V
Electron affinity: 0.53 eV

Cr
Electron affinity: 0.68 eV

Mn
Electron affinity: no stable anion

Fe
Electron affinity: 0.15 eV